Simulation summary

With GW (G0W0 from r²SCAN), we obtain for ScO(OH) (Cmc21) a calculated band gap of 7.32 eV. With DFT-HSE06, we obtain for CsTcO4 (Pnma) a calculated band gap of 5.09 eV. Calculations on Mo2Si3As (P4mm) with DFT-r2SCAN yield a calculated band gap of 0.00 eV. With DFT (LDA), we obtain for TiTaNb2N4 (P3m1) (on the lattice of ZrTaNb2N4) a calculated band gap of 0.00 eV. Calculations on Mn4NI5 (I-4) with r²SCAN+U yield a calculated band gap of 2.33 eV. Calculations on Cu2SnBr2Cl4 (P1) with DFT-HSE06 yield a calculated band gap of 2.02 eV. With optB88-vdW, we obtain for Hf2VRu3Si3 (Amm2) a calculated band gap of 0.00 eV. Calculations on zinc-blende MnSe (F-43m) with DFT-HSE06 yield a calculated band gap of 3.26 eV. As measured, MnSe (F-43m) has a band gap of 3.4 eV (film). With DFT-HSE06, we obtain for LiMn2Zn2P3 (Imm2) a calculated band gap of 1.17 eV. Calculations on LiAuSe2 (C2/c) with DFT-HSE06 yield a calculated band gap of 0.00 eV. With DFT-PBEsol, we obtain for the (100) surface plane of HfPtGe2 (Pmn21) (d_slab = 7.7 Å) a calculated band gap of 0.00 eV. Calculations on Al2CF2 (I-4m2) with DFT-HSE06 yield a calculated band gap of 2.83 eV.